Calculations on the (111) surface plane of TiNiIrPt in Pmmm (terminated by TiNiIrPt over TiNiIrPt) with r2SCAN yield a shift of the outer Ti atoms toward the vacuum, relative to the slab midplane of -0.06 Å, a shift of the outer Ni atoms toward the vacuum, relative to the slab midplane of -0.06 Å, a shift of the outer Ir atoms toward the vacuum, relative to the slab midplane of -0.06 Å and a shift of the outer Pt atoms toward the vacuum, relative to the slab midplane of -0.01 Å. Calculations on Ca$_2$YSn$_9$ in P4/mmm with r2SCAN yield a density of states at the Fermi level of 0.38 per eV per atom. With r²SCAN+rVV10, we obtain for C11H15N5O3 in P-1 a Bader volume averaged over C sites of 8.1 Å^3, a Bader volume averaged over H sites of 5.2 Å^3, a Bader volume averaged over O sites of 16.5 Å^3 and a Bader volume averaged over N sites of 13.8 Å^3. With r2SCAN, we obtain for Sr$_5$Au$_2$In in I4/mcm a visible light transmission (VLT) through a 10 nm film of 40 %, a hyperbolic window width of 0.00 eV and an average interband dielectric loss factor ε″ over the 800–2500 nm band of 30. Calculations on the (10$\bar{1}$1) surface plane of alpha-NaFeO2-type SrHfN$_2$ (terminated by half a plane of Sr over N, from the bulk band edges) with HSE06 (remark: The ionisation energy lies outside the usual range, so it may be wrong) yield an E$_{vac}$ − E$_{VBM}$ of 2.0 eV. With r2SCAN, we obtain for La$_2$Ir$_2$Zn in Immm (remark: metallic, and in good metals electrons carry most of the heat) a Wiedemann–Franz electronic thermal conductivity at 300 K of 15 W/mK, a bulk/shear modulus ratio of 4.50, a speed of sound (longitudinal) of 3.57 km/s, a shear wave velocity of 1.48 km/s, a v$_m$ of 1.67 km/s, a Debye temperature θ$_D$ of 178 K and a minimal lattice thermal conductivity (k$_{min}$) of 0.46 W/mK. Calculations on a (0001) thin film of Sc$_4$Co$_2$Au (thickness: approx. 14 Å, indexing: ordered cell, substitution: Ti for outermost Sc) with MS1 (remark: doubtful: the run may have ended in a false, metastable or unconverged electronic or spin state) yield a density of electronic states g(E) within roughly 0.2 eV on either side of the Fermi level of 0.714 states/eV per atom, a spin polarization near the Fermi level of 10.50 % and a largest single-site spin moment (m$_{max}$) of 1.575 Bohr magnetons. With r2SCAN, we obtain for Sr12Pd6In in Im-3 a net spin moment of 0.1 μB/atom. Calculations on CaSnN2 in I-42d, #122 with r²SCAN+rVV10 yield a net spin moment of 0.0 μB/atom. Calculations on alpha-CaF$_2$ (shear strain of +1.12% between the [110] and [001] directions) with vdW-DF3-opt1 (remark: without LO-TO splitting) yield a highest Γ-point phonon frequency of 329 cm^-1. When unstrained CaF2 (fluorite, Fm-3m) is measured, the highest zone-centre phonon is 320 cm⁻¹ (Raman spectroscopy). With r²SCAN+U, we obtain for NaBiCoF6 in P-31c an electron DOS effective mass of 28 m_e, a N$_c$ at 300 K of 3.7e+21 cm^-3, a separation between the lowest conduction band and the next one of the same spin of 0.00 eV, a m$_h$* of 22 m_e, a m*$_{DOS}$,h of 15 m_e and a valence-band effective DOS at 300 K of 1.5e+21 cm^-3. Calculations on Ag$_3$Pd$_3$Te$_8$ in R$\bar{3}$m with r²SCAN+rVV10 yield a density of states at the Fermi energy including spin-orbit interaction of 0.67 per eV per atom.